First-principles data

crystal & space group & experiment & theory & result \\
\hline
VO$_{2}$F·H$_{2}$O & Cm, monoclinic & - & DD-r²SCANH & theoretical band gap 5.07 eV \\
KCoMo2O8 & P-3m1 & - & r²SCAN & theoretical smallest direct gap 2.21 eV \\
Zr$_{2}$RuC & P6$_{3}$/mmc, hexagonal & - & PBEsol & lowest zone-centre optic mode frequency (negative when imaginary) 55.05 cm^-1; phonon-limited in-plane resistivity ρ$_{ab}$ at 300 K 73.27 μΩ·cm; phonon-limited resistivity along the c axis at 300 K 44.01 μΩ·cm; total EPC strength λ 1.262; mean free path of electrons at 300 K 2.144 nm \\
CrIBr$_{2}$ & P1, triclinic & - & r²SCAN+rVV10 & density ρ 4.79 g/cm³; cohesive energy 2.96 eV per atom \\
B$_{2}$AlN$_{3}$ & I-4m2, tetragonal & - & PBEsol+D3 & harmonic average of the effective mass of holes over crystal directions 0.805 mₑ \\
CsCa(CO$_{3}$)F & P-6m2, hexagonal & - & r²SCAN & magnetic moment per atom 0.00 μB/atom \\
AgAlO2 & P63/mmc & AgAlO2 (Pna21): band gap = 2.95 eV (powder) & PBEsol & theoretical band gap 1.57 eV \\
MgZnO$_{2}$ & R3m, rhombohedral & - & PBEsol & mean atomic volume 11.8 Å^3/atom \\